Calculated properties

In the lab, FeCu (alloy, Fm-3m) shows a formation enthalpy of 0.1347 eV/atom (DSC heat of decomposition into Fe and Cu). We ran PBEsol on FeCu (space group P4/mmm) and found that its E_f is 0.17 eV atom⁻¹.